Computed values

[r2SCAN+SOC] orthorhombic BaNb2O6 in Pmma, conduction electrons: thermoelectric power at room temperature and a carrier density of 1e+18 cm⁻³ = -560 uV/K, thermoelectric power at room temperature and a carrier density of 1e+19 cm⁻³ = -362 uV/K, thermoelectric power at room temperature and a carrier density of 1e+20 cm⁻³ = -170 uV/K, thermoelectric power at room temperature and a carrier density of 1e+21 cm⁻³ = -34 uV/K
[r²SCAN] Ta2Si on Si(001), with segregated In: interface energy E_int = 1.49 J/m2
[r²SCAN] orthorhombic Ca3AlAs3 in Pnma: formation energy relative to the convex hull = 0.0 meV per atom, atomization energy per atom = 3.90 eV/atom, D_calc = 3.59 g/cc
[r2SCAN+U] rhombohedral SrFeF6 in R-3m: absorption cross section per unit volume of a small sphere in water from 400 to 700 nm = 7.3 μm²/μm³, absorption cross section per unit volume of a small sphere in water from 700 to 1350 nm = 8.4 μm²/μm³
[r²SCAN] LaGaOS2 in Pca21: rms displacement of O along the a axis at 298 K = 0.082 Å, O rms displacement from equilibrium along b, ⟨u_b²⟩^(1/2), at 298 K = 0.094 Å, rms displacement of O along c at 298 K = 0.081 Å, rms displacement of S along the a axis at 298 K = 0.102 Å, S rms displacement from equilibrium along b, ⟨u_b²⟩^(1/2), at 298 K = 0.090 Å, rms displacement of S along c at 298 K = 0.096 Å
[an optimally tuned hybrid with spin-orbit coupling] alpha-PbO2-type SnO2 in Pbcn: calculated band gap E_g = 3.79 eV; vs experimental value: SnO2 (Pbcn): band gap 3.74 eV (film, optical transmission)
[r²SCAN] La3Mg2Ni4 in C2/m: unscreened plasma energy of the conduction electrons = 2.48 eV, minimum principal-axis bare plasma energy ħω_p,min = 1.91 eV, lowest volume plasmon energy E_p = 11.47 eV, −ε′/ε″ (633 nm) = 0.19, percentage of solar radiation absorbed by an opaque slab = 39 %, VLT (10 nm film) = 24 %
[r²SCAN] monoclinic Ag2Au5Al2 in C2/m: calculated band gap E_g = 0.00 eV
[r2SCAN with HSE06 band edges] orthorhombic BaGeO3 in P212121, F on the O site, Wyckoff site 4a, x = 0.24, y = 0.1, z = 0.59: free-to-bound emission linewidth at room temperature (hole capture in charge state -1) = 0.74 eV
[r²SCAN] Sc5PdGa4 in P4/mmm, (110) surface, 9.4 Å film: surface energy per unit area = 1.29 J/m2
[the study of doping limits (r2SCAN, against HSE06's band edges)] triclinic BiTaO4 in P-1: p-type doping limit relative to the valence band maximum = 1.04 eV
[r2SCAN+rVV10] HgCdSe2 in P-4m2, at 300 K: median phonon MFP for thermal transport = 4.8 nm, v_median of heat-carrying phonons = 1.3 km s⁻¹, median lifetime of the phonons responsible for heat conduction = 3.2 ps